DFT results

scandium aluminum oxide (Sc3AlO2) (space group P63/mmc) by DFT-PBEsol → volume per atom 13.8 A^3/atom
lead dysprosium copper selenide (PbDyCuSe3) (space group Pnma) by DFT-r2SCAN → phonon cutoff frequency 202 cm⁻¹, average phonon frequency ⟨ω⟩ 110 cm⁻¹, Debye temperature θ_D from the average phonon frequency 211 K, width of the widest forbidden frequency range between phonon bands 0 cm⁻¹, ZPE 20.4 meV atom⁻¹, constant-volume specific heat capacity at 298 K 0.217 kJ/(kg K)
Zn2GeVP4 (space group I-4) by SevenNet-0 (machine-learned potential) → isotropic shear modulus μ (Hill approximation) 17.88 GPa, polycrystalline Young's modulus (Hill) 49.15 GPa, elastic constant C11 83.20 GPa, elastic constant C12 56.39 GPa, elastic constant C13 55.60 GPa, elastic constant C33 85.06 GPa
Mn2P2S7 (space group C2) by DFT-r2SCAN → V_zz at the Mn nucleus 2.78 ×10²¹ V/m², Mn-site field-gradient asymmetry parameter 0.86, magnitude of the Mn quadrupole coupling constant 22.2 MHz, frequency of the uppermost Mn NQR line 6.01 MHz, V_zz at the P nucleus -3.04 ×10²¹ V/m², P-site field-gradient asymmetry parameter 0.81
lanthanum yttrium oxide (La2Y2O) (space group P4/mmm) by DFT-r2SCAN → E_form -1.25 eV/atom
Zn3P2S8 (space group P-4n2), S-on-Zn antisite (SZn), 4h position, fractional coordinates 0, 0.5, 0.02 by DD-RSH-CAM → E(+1/0) - E_VBM 0.45 eV, E_CBM - E(+1/0) 3.61 eV, E(0/−1) - E_VBM 1.99 eV, E_CBM - E(0/−1) 2.07 eV, E(−1/−2) - E_VBM 2.25 eV, E_CBM - E(−1/−2) 1.81 eV
LuBi17Sc6O36 (space group P1) by r2SCANh → calculated electronic band gap 3.50 eV
14H-silicon carbide by r2SCAN+D3(BJ) → volume per atom 10.2 A^3/atom; vs observed: volume 10.35 Å³/atom (diffraction)
LiFeWO4Cl (space group P21/m) by r2SCAN+U → average spin moment per Fe atom including induced moments 4 Bohr magnetons
HfSSe (space group Pnma) by DFT-r2SCAN → calculated minimum direct band gap 1.228 eV
MgPdIr2O6 (space group Cmmm) by DFT-r2SCAN → CIELAB lightness L* 55, a* (CIELAB colour) -2, b* -11, chroma (C*_ab) 11
Y3N2S (space group P-3m1) by DFT-r2SCAN → average net Bader charge per Y atom 1.85 e, average net Bader charge per N atom -2.03 e, average net Bader charge per S atom -1.49 e
TbBi2O4Br (space group P4/mmm), at 600 K by DFT-r2SCAN → median group velocity v_g of the heat carriers in the direction of maximum thermal conductivity 2.0 km/s, median heat-carrier lifetime in the most thermally conductive direction 7.1 ps
KGdTe4 (space group P4/nbm) by r2SCAN+rVV10 → occupied Te 5s band centre relative to the VBM -11.36 eV, 5p-projected electron count per Te site in the occupied bands 4.4, occupied Te 5p band centre relative to the VBM -2.91 eV
Ba3Mg3In8 intermetallic (space group Immm) by DFT-r2SCAN → ħω_ph at 50% of cumulative ρ(77 K) 9.0 meV
barium thorium plutonium nitride (Ba4Th3PuN8) (space group R-3m) by DFT-HSE06 → calculated electronic band gap 0.55 eV
yttrium aluminum silicide (Y2AlSi2) (space group Immm) by DFT-r2SCAN → ρλ product along the least favorable axis 26.1 ×10⁻¹⁶ Ω m²
In2GeSe (space group I-42d), H interstitial (H_{i}) by r2SCAN+rVV10 with HSE06 band edges → E(+1/0) - E_VBM 0.48 eV, E_CBM - E(+1/0) 0.00 eV
potassium scandium indium bromide (KScIn2Br6) (space group R3) by GW (G0W0 from PBEsol) → calculated electronic band gap 4.44 eV
AgSnSbSe3 (space group P21/m) by r2SCAN+rVV10 shifted to the HSE06 gap → calculated excess of the optical onset over the energy gap 0.23 eV, direct absorption edge (α = 10 μm⁻¹) 1.53 eV, linear absorption coefficient (direct transitions, 589 nm) 47 per μm, ideal solar cell efficiency η (thickness L = 0.5 μm, direct absorption) 24.1 %
ordered Hf0.5Zr0.5Tc (space group Fm-3m) by r2SCAN+rVV10 → volumetric mass density 11.22 g cm⁻³, E_hull (compound itself excluded from the hull) 0 meV atom⁻¹, cohesive energy (E_coh) 6.94 eV/atom, D(E_F) 0.80 per eV per atom
I4/mcm Ta5Ge3(110) on R-3m Pt2Te3(0001) by r2SCAN+rVV10 → work of separation 1.81 J/m², minimum atom–atom distance between film and substrate 2.68 Å, Φ(Ta5Ge3) − Φ(Pt2Te3) -0.57 eV
strontium diselenite (SrSe2O5) (space group P-1), evaluated at temperature T = 300 K by DFT-r2SCAN → frequency at which the normalised accumulated lattice thermal conductivity for 100 nm crystallites reaches 50% 38 cm⁻¹, frequency at which the normalised accumulated lattice thermal conductivity for 100 nm crystallites reaches 90% 142 cm⁻¹
Rb2H2Se (space group C2/c) by DFT-PBEsol → lowest zone-center optical phonon frequency (negative if imaginary) -117.4 cm⁻¹, mean electronic dielectric constant ε_∞ 3.587, long-wavelength refractive index n_∞ averaged over polarisation directions 1.894
scandium nickel aluminum germanide (Sc2NiAl4Ge2) (space group I4/mmm) by DFT-r2SCAN → volume per atom 16.9 A^3/atom
Lu3Si5 contact to N-terminated diamond(001) by r2SCAN with HSE06 band edges (remark: this method failed its lab check) → electron barrier height 3.07 eV, hole barrier height 2.23 eV
Rb2TaBr4Cl2 (space group C2/m) by r2SCAN+rVV10 → 4p-projected electron count per Rb site in the occupied bands 6.0, occupied Rb 4p band centre relative to the VBM -11.40 eV, 5d-projected electron count per Ta site in the occupied bands 3.4, 4p-projected electron count per Br site in the occupied bands 5.5, occupied Br 4p band centre relative to the VBM -3.51 eV, 3p-projected electron count per Cl site in the occupied bands 5.4
zirconium tungsten cobalt silicide (ZrWCoSi2) (space group I-4m2), (110) biaxial strain, ε = -3% by DFT-HSE06 (remark: doubtful) → lowest zone-center optical phonon frequency (negative if imaginary) 123.5 cm⁻¹
Hf2Ni2Ga (space group Cmmm) by DFT-r2SCAN → density of states at the Fermi level 0.60 per eV per atom
CaAg2SiTe4 (space group I-42m) by DFT-HSE06 → calculated electronic band gap 1.94 eV
Nb8Ti (space group I4/mmm), -1.2% biaxial strain in the (100) plane by DFT-HSE06 → density of states within about 0.2 eV of the Fermi energy 1.174 states/eV per atom, strain energy E_s 4.055 meV atom⁻¹, average in-plane stress (tensile positive) -3.166 GPa
KPbScBr6 (space group P-31c) by r2SCAN+rVV10 → V_zz at the Sc nucleus -0.181 ×10²¹ V/m², Sc-site field-gradient asymmetry parameter 0.00, magnitude of the Sc quadrupole coupling constant 0.961 MHz, frequency of the uppermost Sc NQR line 0.206 MHz, V_zz at the Br nucleus -12.9 ×10²¹ V/m², Br-site field-gradient asymmetry parameter 0.39